Cs3PS3 (R3m, No. 160), +1.5% uniaxial strain along [1-100] | DFT-PBEsol | volume 32.9 Å³ per atom
CuCdGe2As4 (I-4, No. 82), -2.4% biaxial strain in the (001) plane | WC (remark: doubtful: the average over energy may be far from the value at the Fermi level itself, and can even change the other way) | density of states within about 0.2 eV of the Fermi level 0.416 states/eV per atom
Ra2MnPuO6 (Fm-3m, No. 225) | r²SCAN+U | electrons per atom (filled shells, O 2p) 5.0 | band centre from the valence band top (filled shells, O 2p) -2.59 eV
Rh6FeIr (P-3m1, No. 164) | DFT-r2SCAN | magnetic moment 0.65 μB per atom
ScZnGaGe (Pmmm, No. 47) | MACE-MPA-0 (machine-learned potential) | volume 17.1 Å³ per atom
SrThTa2O8 (C2, No. 5) | DFT-HSE06 | calculated least direct gap 5.94 eV
Al6Ge5 (R-3c, No. 167), germanium-site nitrogen, site 12c at 0 0 0.14, in the growth that favours it most | r²SCAN with HSE06 band edges (remark: further charges may be stable) | formation energy with Fermi level in mid gap 3.39 eV
Rh2CrSn (I4/mmm, No. 139) | DFT-r2SCAN | magnetic moment 0.00 μB per atom
Lu3NbO7 (P-1), electrons | HSE06+SOC | Seebeck coefficient at 300 K (doping 1e+18 per cm³) -644 μV/K | Seebeck coefficient at 300 K (doping 1e+19 per cm³) -446 μV/K | Seebeck coefficient at 300 K (doping 1e+20 per cm³) -249 μV/K | Seebeck coefficient at 300 K (doping 1e+21 per cm³) -74 μV/K
ordered CdS0.2Se0.6Te0.2 (R3m, No. 160) | Stillinger-Weber (force field) | volume 28.2 Å³ per atom
CaZrCl6 (C2/m) | r²SCAN+rVV10 | formation energy -2.39 eV per atom
cubic antiperovskite Sr3SiO (Pm-3m) | r²SCAN+D3(BJ) | volume 25.3 Å³ per atom; vs observed: Sr3SiO (Pnma): volume = 25.54 Å³/atom (diffraction)
NdB3O6 (C2/c) | DFT-r2SCAN | electron mass (along b) 1.4 m_e | electron mass (at 9° from c) 2.2 m_e | electron mass (at 9° from the normal to the bc plane) 16 m_e
TiMn2GaC2 (P63/mmc, No. 194) | DFT-r2SCAN | mean interband ε2 from 800 to 2500 nm 26
CaYPdZn (Amm2, No. 38) | DFT-r2SCAN | field gradient Vzz (Ca) 1.09 ×10²¹ V/m² | field gradient's asymmetry (Ca) 0.83 | quadrupole coupling size (Ca) 1.07 MHz | highest NQR line (Ca) 0.213 MHz | field gradient Vzz (Y) -3.16 ×10²¹ V/m² | field gradient's asymmetry (Y) 0.81
Hf2NbMn3 (P63/mmc, No. 194) | DFT-r2SCAN | largest atomic moment 2.96 μB | magnetisation 0.00 T | size of the spin polarisation at Fermi level 0.00 % | lead of parallel spins over the best other order -30 meV per magnetic atom
RbMgInO3 (Cmcm) | DFT-r2SCAN | volume 14.7 Å³ per atom
orthorhombic MoO3 (100) on a tetragonal AlGaAs2 (100) [zincblende (110)] substrate | r²SCAN+rVV10 | work of separation 0.82 J/m² | shortest distance across 1.79 Å | interface dipole 1.17 eV
Bi2OS2 (P4/nmm), carriers: holes | full matrix elements in PBEsol, on HSE06's bands | hole mobility from full matrix elements 150 cm²/(V s)
Al4SnS7 (Pc), 119Sn Mössbauer spectrum | DFT-r2SCAN | isomer shift against CaSnO3 or SnO2 (Sn) 3.56 mm/s | quadrupole splitting (Sn) 1.26 mm/s | field gradient Vzz (Sn) -14.4 ×10²¹ V/m² | field gradient's asymmetry (Sn) 0.55
CuMnSbS4 (Imma, No. 74) | DFT-r2SCAN | elastic constant (C11) 122 GPa | elastic constant (C12) 37.2 GPa | elastic constant (C13) 60.5 GPa | elastic constant (C22) 133 GPa | elastic constant (C23) 71.5 GPa | elastic constant (C33) 94.3 GPa
beta-NiAl, +4.5% shear strain between [001] and [110] | DFT-r2SCAN | lowest optical phonon at the zone centre (negative if imaginary) 279.6 cm⁻¹
Ti3FeNi2 (P4/mmm) | DFT-r2SCAN | colour CIELAB (L*) 74 | colour CIELAB (a*) 0.00 | colour CIELAB (b*) -2 | colour CIELAB (C*) 2
InBF4 (Pnma, No. 62), CB electrons | r²SCAN+SOC | Seebeck coefficient at 600 K (doping 1e+18 per cm³) -619 μV/K | Seebeck coefficient at 600 K (doping 1e+19 per cm³) -421 μV/K | Seebeck coefficient at 600 K (doping 1e+20 per cm³) -230 μV/K | Seebeck coefficient at 600 K (doping 1e+21 per cm³) -86 μV/K
MgCd2Sc6Zn3 (Cmmm, No. 65) | DFT-r2SCAN | density 4.876 g/cm³ | mean distance to the nearest neighbour 2.919 Å | lattice constant a 4.798 Å | lattice constant b 14.40 Å | lattice constant c 7.047 Å | mean distance from Mg to its 14 nearest neighbours 3.217 Å
Li4RaAs2 (R-3m, No. 166) | DFT-r2SCAN | hole mass (in the ab plane) 0.58 m_e | hole mass (along c) 1.6 m_e
AuCuGe4P4 (P2/c, No. 13) | GAM | formation energy 0.29 eV per atom
CoPt6Cu5 (Immm) | PBEsol+DMFT | largest lasting moment of a d shell in the paramagnet 1.782 μB | largest instantaneous moment of a d shell 1.987 μB
AgGaP2O7 (P21/c, No. 14) | DFT-r2SCAN | mean Bader charge (Ag) 0.77 e | mean Bader charge (Ga) 2.15 e | mean Bader charge (P) 3.89 e | mean Bader charge (O) -1.53 e
KFe2S3 (Cmcm) | DFT-r2SCAN | bulk over shear modulus 1.82 | longitudinal sound speed 3.47 km/s | transverse sound speed 1.95 km/s | mean sound speed 2.17 km/s | Debye temperature 227 K | minimum lattice thermal conductivity 0.51 W/(m K)
MnRuAs (Pnma) | DFT-r2SCAN | largest spin moment within a sphere 3.96 μB | best other order less best altermagnet -62 meV per magnetic atom
Y3ScO6 (Cmc21, No. 36), oxygen self-interstitial | r²SCAN with HSE06 band edges | zero phonon line (electron capture at charge -1) 3.47 eV | relaxation energy (electron capture at charge -1) 1.58 eV | mean phonon energy (electron capture at charge -1) 61 meV | lower bound on the Huang Rhys factor (electron capture at charge -1) 25.9 | classical barrier to nonradiative capture (electron capture at charge -1) 0.57 eV | emission peak if radiative (electron capture at charge -1) 1.89 eV